Calculated properties

When RbCl in R3m is calculated with hybrid DFT (HSE06), the lattice constant a is 4.599 Å and the unit-cell parameter c is 24.17 Å.
We ran MS2 on spinel LiTi2O4 in Fd-3m and found that its lattice constant a is 8.370 Å. Experiment gives LiTi2O4 (Fd-3m) a = 8.391 Å (diffraction).
When Ti substituting for Ni in 2H-BaNiO3 in P63/mmc (1 in 6) is calculated with DFT (r2SCAN), the lattice constant a is 5.682 Å, the unit-cell parameter c is 4.806 Å, the ⟨dNN⟩ (dopant site, 6-fold coordination) is 1.957 Å and the relative change in volume per atom is 1.728 %.
We ran DFT (r2SCAN) on stannite-type CZSiS and found that its lattice constant a is 5.223 Å, its unit-cell parameter c is 10.49 Å, its calculated density is 4.050 g/cc, its average distance from each atom to its closest neighbor is 2.208 Å, its distance from zinc to the closest atom in its first coordination shell is 2.354 Å and its longest Zn bond length in the first coordination shell is 2.354 Å. As measured, Cu2ZnSiS4 (β, orthorhombic) has a density of 3.981 g/cm³ (180 K, X-ray density).
We ran DFT (r2SCAN) on Co₄NiVS₈ in R3m, No. 160 (+3% (0001) biaxial strain) and found that its lattice constant a is 6.999 Å, its unit-cell parameter c is 15.46 Å, its calculated density is 4.572 g/cc, its average distance from each atom to its closest neighbor is 2.231 Å, its distance from nickel to the closest atom in its first coordination shell is 2.149 Å and its longest Ni bond length in the first coordination shell is 2.176 Å.
We ran DFT (r2SCAN) on NbSiSb in P4/nmm, No. 129 and found that its lattice constant a is 3.654 Å, its unit-cell parameter c is 8.217 Å, its calculated density is 7.347 g/cc and its average distance from each atom to its closest neighbor is 2.703 Å.
We ran hybrid DFT (HSE06) on ordered Al₀.₅Ga₀.₅N in P3m1, No. 156 (-2.4% uniaxial strain parallel to [112̄0]) and found that its lattice constant a is 3.133 Å, its unit-cell parameter c is 15.39 Å, its calculated density is 4.826 g/cc, its average distance from each atom to its closest neighbor is 1.899 Å, its distance from gallium to the closest atom in its first coordination shell is 1.915 Å and its longest Ga bond length in the first coordination shell is 1.954 Å.
We ran hybrid DFT (HSE06) on wurtzite-stannite Cu₂HgGeS₄ in Pmn2₁, No. 31 (+0.75% (010) biaxial strain) and found that its lattice constant a is 7.790 Å, its unit-cell edge length b is 6.549 Å, its unit-cell parameter c is 6.385 Å, its calculated density is 5.389 g/cc, its average distance from each atom to its closest neighbor is 2.299 Å and its distance from germanium to the closest atom in its first coordination shell is 2.236 Å. Measurements on Cu2HgGeS4 (Pmn21) find a = 7.688, b = 6.556, c = 6.314 Å (X-ray powder diffraction, on the paper's own axes). Measurements on unstrained Cu2HgGeS4 (high-temperature orthorhombic, Pmn21) find a density of 5.5185 g/cm³ (calculated from X-ray cell).
We ran DFT (r2SCAN) on LiScC in F4̄3m, No. 216 (+1% uniaxial strain parallel to [111]) and found that its lattice constant a is 5.325 Å, its calculated density is 2.811 g/cc, its average distance from each atom to its closest neighbor is 2.299 Å, its distance from lithium to the closest atom in its first coordination shell is 2.298 Å, its longest Li bond length in the first coordination shell is 2.331 Å and its mean strain normal to the load axis is -0.306 %.
When C₃H₆N₂S in P2₁/c, No. 14 is calculated with r2SCAN+D3(BJ), the lattice constant a is 5.870 Å, the unit-cell edge length b is 14.66 Å, the unit-cell parameter c is 10.91 Å, the calculated density is 1.536 g/cc, the average distance from each atom to its closest neighbor is 1.163 Å and the conventional unit-cell parameter β is 109.8 degrees. Experimentally, it has a = 5.898 Å (single crystal, 120 K, single-crystal X-ray diffraction, on the paper's own axes).
We ran DFT (r2SCAN) on RaAg₂SiSe₄ in I222, No. 23 and found that its lattice constant a is 6.946 Å, its unit-cell edge length b is 7.450 Å, its unit-cell parameter c is 8.494 Å, its calculated density is 5.937 g/cc and its average distance from each atom to its closest neighbor is 2.506 Å.
We ran DFT (r2SCAN) on In₅AlAs₆ in P3m1, No. 156 (-2.25% uniaxial strain parallel to [11̄00]) and found that its lattice constant a is 4.195 Å, its unit-cell parameter c is 21.10 Å, its calculated density is 5.342 g/cc, its average distance from each atom to its closest neighbor is 2.577 Å, its distance from indium to the closest atom in its first coordination shell is 2.607 Å and its longest In bond length in the first coordination shell is 2.657 Å.
We ran DFT (r2SCAN) on TiIn2AlO6 in R3 (+2% biaxial strain in the (0001) plane) and found that its lattice constant a is 5.359 Å, its unit-cell parameter c is 13.46 Å, its calculated density is 5.957 g/cc, its average distance from each atom to its closest neighbor is 1.997 Å, its distance from indium to the closest atom in its first coordination shell is 2.147 Å and its longest In bond length in the first coordination shell is 2.328 Å.
We ran DFT (r2SCAN) on AuGaSe₂ in P4₂/m, No. 84 and found that its lattice constant a is 6.203 Å and its unit-cell parameter c is 6.402 Å.
We ran hybrid DFT (HSE06) on lithium hydroselenide in Cc, No. 9 (+0.8% uniaxial strain parallel to [001]) and found that its lattice constant a is 5.856 Å, its unit-cell edge length b is 5.857 Å, its unit-cell parameter c is 6.447 Å, its calculated density is 2.615 g/cc, its average distance from each atom to its closest neighbor is 1.850 Å and its distance from hydrogen to the closest atom in its first coordination shell is 1.468 Å.
We ran AM05 on Tb3Fe5O12 in Ia-3d and found that its lattice constant a is 12.282 Å. Measurements on it find a = 12.436 Å (garnet, 298 K).